Calculated properties

## In3NSb2 (space group I-4m2, #119)
DFT (PBEsol) results
cell volume per atom: 27 Å^3/atom

## yttrium cobalt silicide Y2Co3Si (space group R-3m, #166)
r2SCAN meta-GGA results
modulus of elasticity in shear: 56 GPa
Young's modulus E: 144 GPa

## PtCu3Au4 (space group C2/m)
r2SCAN meta-GGA results
Fermi-level DOS including spin-orbit effects: 0.29 per eV per atom

## intermetallic Pd5Sn7 (space group I4mm, #107)
DFT (PBEsol) results
D(E) averaged from about 0.4 eV below to about 0.4 eV above E_F: 0.384 states/eV per atom

## SrGeSb2O8 (space group C2/m, #12)
MACE-MPA-0 (machine-learned potential) results
lowest optical phonon frequency at Γ (imaginary shown as negative): -60.88 cm-1

## intermetallic Fe4NiPd3 (space group C2/m, #12)
r2SCAN meta-GGA results
average Fe Bader charge: 0.36 e
average Ni Bader charge: -0.01 e
average Pd Bader charge: -0.47 e

## magnesium titanium oxide Mg2TiO4 (space group Imma, #74), on the lattice of Mg2SiO4
GW (G0W0@PBEsol) results
computed electronic band gap: 6.7 eV

## intermetallic Ta2NbMo3 (space group R-3m, #166)
HSE06 hybrid DFT results
D(E) averaged from about 0.4 eV below to about 0.4 eV above E_F: 0.505 states/eV per atom

## ScTaCoSi2 (space group C2/m), at 2 GPa
DFT (PBEsol) results
D(E) averaged from about 0.2 eV below to about 0.2 eV above E_F: 0.674 states/eV per atom

## strontium nickel iridium germanide Sr2NiIrGe2 (space group Ibam, #72)
r2SCAN+rVV10 results
Fermi-level DOS including spin-orbit effects: 0.44 per eV per atom

## Cs2SnTe3 (space group P-1)
r2SCAN+rVV10 results
E_f: -0.9 eV atom⁻¹

## Ba2Mg12Au7 (space group P-6)
r2SCAN meta-GGA results
Fermi-level DOS including spin-orbit effects: 0.43 per eV per atom

## barium strontium titanium oxide BaSr3Ti4O12 (space group I4mm, #107)
r2SCAN meta-GGA results
self-trapped hole (STH) level above E_v: 1.15 eV
hole self-trapping energy: 0.21 eV

## NiGa2SnO6 (space group R3)
r2SCAN+U results
E_f: -1.9 eV atom⁻¹

## LuBaP2O8 (space group P-3m1, #164)
r2SCAN meta-GGA results
cell volume per atom: 16 Å^3/atom

## Ag (111)–TiSi2 (111) (C49 type) interface
r2SCAN+rVV10 results
interfacial work of separation: 1.93 J m⁻²
work of adhesion (lesser of the work of separation and twice the metal surface energy): 1.93 J m⁻²
wetting angle: 56 °
interfacial spacing d: 1.94 angstrom

## niobium ruthenium sulfide NbRuS4 (space group P-1, #2)
r2SCAN+rVV10 results
cell volume per atom: 17 Å^3/atom

## ReB2/InP (001) Schottky junction
r2SCAN with HSE06 band edges results
remark: this method failed its lab check
E_c − E_F at the interface: 0.31 eV
E_F − E_v at the interface: 1.03 eV

## ZnWO4 (space group P2/c)
r2SCAN meta-GGA results
axial thermal expansivity (1/a)(da/dT) at room temperature: 9.9 ×10⁻⁶ K⁻¹
coefficient of linear thermal expansion (CLTE) parallel to b at room temperature: 10.7 ×10⁻⁶ K⁻¹
lattice thermal expansion coefficient (1/c)(dc/dT) at room temperature: 5.6 ×10⁻⁶ K⁻¹
experimental value: linear thermal expansion coefficient = 8 10⁻⁶/K (powder, along a, 300 K, synchrotron and neutron diffraction)

## gallium aluminum nitride GaAl3N4 (space group C2/m, #12)
DFT (PBEsol) results
lowest optical phonon frequency at Γ (imaginary shown as negative): 192.7 cm-1
isotropic average of the lattice thermal conductivity tensor at room temperature: 24.25 W/(m K)
average lattice thermal conductivity of the isotopically pure crystal at room temperature: 24.40 W/(m K)

## Ba2MgB2O6 (space group R-3m, #166), boron vacancy (VB), in the growth that favours it most
r2SCAN with HSE06 band edges results
remark: further charges may be stable
defect formation energy E^f for a mid-gap Fermi level: 0.71 eV

## Mg6RuTe2 (space group P-62m)
r2SCAN meta-GGA results
color coordinate L*: 73
color coordinate a*: -1
CIELAB yellow-blue coordinate b*: 0.00
chroma C*: 1

## yttrium bismuth oxide YBiO4 (space group P2/c, #13), bismuth-on-yttrium antisite (BiY), in equilibrium with the phases into which the crystal would decompose
r2SCAN with HSE06 band edges results
ΔE_f(q = +2) with the Fermi energy at the VBM: -2.45 eV
ΔE_f(q = 0) with the Fermi energy at the VBM: 0.34 eV

## Cu2Ba2TeSF2 (space group P4mm, #99), electron carriers
HSE06 with spin–orbit coupling results
thermopower at 600 K for a doping level of 1e+18 cm⁻³: -498 uV/K
thermopower at 600 K for a doping level of 1e+19 cm⁻³: -303 uV/K
thermopower at 600 K for a doping level of 1e+20 cm⁻³: -136 uV/K
thermopower at 600 K for a doping level of 1e+21 cm⁻³: -73 uV/K

## YAgNiF6 (space group P-31c)
r2SCAN+U results
bulk/shear modulus ratio: 3.48
longitudinal sound velocity: 3.84 km s⁻¹
transverse sound velocity: 1.75 km s⁻¹
Debye sound velocity v_D: 1.97 km s⁻¹
Debye temperature: 239 K
minimal lattice thermal conductivity (k_min): 0.68 W/(m K)

## intermetallic Ni5Pt6Ga (space group Cmmm, #65)
r2SCAN meta-GGA results
density: 15.9 g/cm3

## non-crystalline O66.67Si33.33, substitutional chlorine impurity at the oxygen site (ClO), mean over sites
HSE06 hybrid DFT results
remark: this method failed its lab check; a learned potential made the glass; HSE06 spreads holes too much in silica
acceptor ionization energy (-1/0): 4.75 eV
E_c − ε(-1/0): 2.74 eV
ε(-1/+1) − E_v: 4.88 eV
E_c − ε(-1/+1): 2.62 eV

## orthorhombic Sb2Se3, substitutional boron impurity at the antimony site (BSb), site 4c at 0.03 0.25 0.17
HSE06 hybrid DFT results
remark: further charges may be stable
ε(-2/0) − E_v: 1.21 eV
E_c − ε(-2/0): 0.23 eV

## Sn2SeTe, nanosheet
r2SCAN-L results
computed electronic band gap: 0.8 eV

## Sr3ONF (space group P21/m, #11), (001) slab
r2SCAN meta-GGA results
semilocal electron affinity χ = E_vac − E_C: 0.49 eV
surface ionisation potential from a semi-local functional: 2.53 eV

## lutetium niobium oxide LuNbO4 (space group C2/m, #12)
r2SCAN meta-GGA results
modulus of elasticity in shear: 40.3 GPa
Young's modulus E: 111 GPa
Poisson's ratio: 0.38
density: 6.21 g/cm3
bulk modulus B: 151 GPa
elastic anisotropy (universal index): 2.6

## Nd4PdO7 (space group P-1)
r2SCAN meta-GGA results
E_f: -3.1 eV atom⁻¹